DFT results

Calculations on Li₂CoO₂F (R3m, #160) (without spin polarization) with r2SCAN+U yield a mean atomic volume of 8.2 Å3/atom. Calculations on AcAgO₂ (P6₃/mmc, #194) with DFT (r2SCAN) yield a ρ of 7.18 g/cm³, an energy above the convex hull of competing phases of 47 meV atom⁻¹ and a cohesion energy of 5.34 eV per atom. With a learned potential, on a structure that the potential relaxed and DFT didn't, we obtain for MgRh₂ (Fd-3m, #227) a MLIP-relaxed volume (no DFT relaxation) of 15.71 Å3/atom, an E_f (MLIP energy and geometry, not DFT-relaxed) of -0.186 eV per atom and a MLP-predicted formation energy with respect to competing phases for a structure relaxed by the MLP only, without DFT of 127 meV atom⁻¹. With HSE06@PBE, we obtain for ordered In₀.₅Ga₀.₅P₀.₅As₀.₅ (Pmn2₁, #31) a computed bandgap of 0.93 eV. With rev-vdW-DF2, we obtain for CdCl2-type CdBr₂ (+2.4% biaxial strain parallel to (0001)) an a of 4.104 angstrom, a length of lattice vector c of 18.46 angstrom, a ρ of 5.036 g/cm³, a ⟨dNN⟩ of 2.822 angstrom, a minimum first-shell distance around Cd of 2.822 angstrom and a longest Cd bond length in the first coordination shell of 2.822 angstrom. Measurements on unstrained CdBr2 (R-3m) find a = 3.95 Å and a density of 5.19 g/cm³ (298 K). With PBEsol+D3, we obtain for CsAu (Pm-3m, #221) (-1% biaxial strain parallel to (001)) a computed bandgap of 0.60 eV. Experiment gives unstrained CsAu (Pm-3m) an optical gap of 2.6 eV (optical absorption). With DFT-PBEsol, we obtain for RbLuTe₂ (R-3m, #166) a minimum optical phonon frequency ω_min at the Γ point (imaginary modes negative) of 62.73 cm⁻¹, a relative permittivity εr (electronic contribution, averaged over directions) of 6.944, an orientation-averaged phonon thermal conductivity at 300 K of 2.163 W/m·K, a 300 K lattice thermal conductivity (LTC) transverse to the c axis of 2.428 W/m·K, a lattice thermal conductivity parallel to c (300 K) of 1.632 W/m·K and a mean phonon thermal conductivity κph at 300 K, excluding phonon-isotope scattering of 2.183 W/m·K. With r2SCAN+D3(BJ), we obtain for RuS₂ (P4₂/mnm, #136) a N(E) within ~0.2 eV of EF of 0.346 states/eV per atom.